Tl<sub>2</sub>Au<sub>3</sub>CsSb<sub>2</sub> (R-3m), spin-paired calculation / r²SCAN+rVV10 / bulk modulus B 30 GPa
Pa<sub>2</sub>CaAs<sub>4</sub> (I-42d) / hybrid DFT (HSE06) / calculated smallest valence-to-conduction band separation at the same k-point 0.82 eV
W<sub>2</sub>LiNaN<sub>2</sub>F<sub>8</sub> (C2) / hybrid DFT (HSE06) / calculated smallest valence-to-conduction band separation at the same k-point 4.30 eV
SnSi4C5 (P3m1), neutral Si-on-Sn antisite, 40-atom cell, from the pure elements / DFT (PBE) / formation enthalpy -3.2 eV
EuCs<sub>4</sub>Si<sub>2</sub>Te<sub>6</sub> (P1) / DFT (PBE) / highest magnetic moment on any atom 6.88 μ_B / saturation magnetisation μ_0M_s 0.14 T / magnetic energy difference ΔE = E<sub>other</sub> − E<sub>FM</sub> (lowest-energy other order) 0.0 meV per magnetic atom
InBP<sub>2</sub> (P-4m2) / PET-OMAD-S (machine-learned potential) / bulk modulus B 101 GPa
perovskite KZnF3 (Pm-3m) / DFT (PBE) / cell volume per atom 14 Å^3/atom [lab value: volume 13.29 Å³/atom (diffraction)]
EuO3Ta (Pm-3m) / DFT (r2SCAN) / bulk modulus B 204 GPa
beta-tellurium dioxide / an optimally tuned hybrid with spin-orbit coupling / calculated VBM–CBM gap 3.9 eV [lab value: optical gap 3.7 eV (optical absorption)]
(001) I-copper tungsten sulfide surface / HSE06, with the vacuum from r²SCAN+rVV10 / surface HSE06 ionisation potential (IP) 6.26 eV / EA (HSE06, most stable surface) 4.00 eV
BaTe<sub>4</sub>O<sub>12</sub> (Im-3) / DFT (r2SCAN) / ΔE<sub>f</sub> -1.1 eV atom⁻¹
HfTlS<sub>2</sub> (P6<sub>3</sub>/mmc) / r²SCAN, for the best-conducting or the mean polarisation / energy of the lowest-lying plasmon mode for the most conducting or the mean polarization 15.68 eV
Ti<sub>2</sub>MnI<sub>6</sub> (P-31m) / r²SCAN+U+rVV10 / ΔE<sub>f</sub> -1.0 eV atom⁻¹
GaOCl (gallium oxychloride) (Pca2<sub>1</sub>) / an optimally tuned hybrid (PBE-based, with a spin-orbit correction) / min. direct gap minus E<sub>g</sub> (optimally tuned hybrid DFT) 0.00 eV
TlFe2S2 (Cmmm) / r²SCAN+rVV10 / highest magnetic moment on any atom 2.92 μ_B / saturation magnetisation μ_0M_s 0.00 T / unsigned degree of spin polarisation at E<sub>F</sub> 0.0 %
AlB2-type MgB2 (P6/mmm) / RPBE / density of states within about 0.2 eV of the Fermi energy 0.238 states/eV per atom / mean carrier speed at the Fermi energy 8.237 10⁵ m/s
Sr2GaGeP (P21/m) / r²SCAN+rVV10 / volumetric mass density 4.13 g/cc / energy above the convex hull of competing phases 47 meV per atom / energy of cohesion 3.78 eV atom⁻¹
KMo3S3 (P63/m) / DFT (r2SCAN) / net magnetic moment μ 0.0 μB per atom
Sn<sub>2</sub>Rb<sub>2</sub>O<sub>3</sub> (R-3m) / hybrid DFT (HSE06) / cell volume per atom 24 Å^3/atom [lab value: volume 23.07 Å³/atom (diffraction)]
CuAlS<sub>2</sub> (copper aluminum disulfide) (I-42d), temperature: 300 / Boltzmann equation in PET-MAD, on a structure that the potential relaxed and DFT didn't / directionally averaged lattice contribution to the thermal conductivity at 300 K (MLFF + BTE) 5.14 W m-1 K-1 / κ<sub>L</sub> along the highest-κ<sub>L</sub> direction (BTE, MLIP, 300 K) 5.17 W m-1 K-1 / lattice thermal conductivity along the least conductive direction at 300 K (BTE, machine-learned potential) 5.13 W m-1 K-1 / ratio of κ<sub>L</sub> along the most conductive direction to that along the least conductive at 300 K (Boltzmann transport, ML interatomic potential) 1.01 / directionally averaged lattice thermal conductivity κ<sub>L</sub> of the isotopically pure crystal at 300 K from the phonon BTE with an ML potential 5.16 W m-1 K-1 / phonon ⟨Γ/ω⟩ at 300 K (MLIP, BTE) 2.9 %
GaSe with Cd impurities at 10^17.2 cm⁻³, grown at 650 °C under conditions corresponding to 0.9 on a scale from anion-poor (0) to anion-rich (1) / r²SCAN / log10 of the free hole concentration p in cm⁻³ 16.89 / acceptor level E<sub>A</sub> 0.124 eV / chemical-potential supersaturation -0.00138 eV
cubic sodium bismuthide / r²SCAN+rVV10 / volumetric mass density 4.27 g/cc / energy above the convex hull of competing phases 10 meV per atom / energy of cohesion 1.97 eV atom⁻¹ [lab value: Na3Bi (P63/mmc): density 3.7 g/cm³ (X-ray density)]
FeLi<sub>2</sub>O<sub>4</sub> (I-42d) / DFT (PBE) / highest magnetic moment on any atom 1.13 μ_B / saturation magnetisation μ_0M_s 0.00 T / magnetic energy difference ΔE = E<sub>other</sub> − E<sub>FM</sub> (lowest-energy other order) -37 meV per magnetic atom
NiAc (P6<sub>3</sub>/mmc) / PBEsol with the coupling to phonons / linear specific heat coefficient 8.07 mJ/(mol K²)
Na2LiRh3O6 (C2/m) / rSCAN (remark: doubtful: it includes the strain energy of another functional's geometry) / mixing energy relative to NaRhO<sub>2</sub> and LiRhO<sub>2</sub> in the R-3m structure 13.65 meV per atom
Sn<sub>2</sub>AcKO<sub>6</sub> (I-42m) / r²SCAN+rVV10 / volumetric mass density 7.41 g/cc / energy above the convex hull of competing phases -15 meV per atom / energy of cohesion 5.32 eV atom⁻¹
TcAsP<sub>3</sub> (P-1) / DFT (r2SCAN) / volumetric mass density 5.27 g/cc / energy above the convex hull of competing phases 8 meV per atom / energy of cohesion 4.27 eV atom⁻¹
(11-20) PtZnAs<sub>2</sub> surface (R3m), 8.0 Å thick film / DFT (PBEsol) / surface formation energy 0.2 J/m²
TaS<sub>4</sub> (P2/m) / r²SCAN+rVV10 / volumetric mass density 4.60 g/cc / energy of cohesion 4.80 eV atom⁻¹
graphite (C) (P63/mmc), +1.5% shear strain between [1-100] and [11-20] / rev-vdW-DF2 / elastic strain energy 2.310 meV per atom / shearing stress 6.053 GPa
Rh<sub>2</sub>Li<sub>3</sub> (I4/mmm) / DFT (r2SCAN) (remark: the magnetic order is undecided) / net magnetic moment μ 0.3 μB per atom
Cs<sub>2</sub>SiN<sub>2</sub> (C2/m) / r²SCAN+rVV10 / modulus of rigidity 16 GPa / Young's modulus E 40 GPa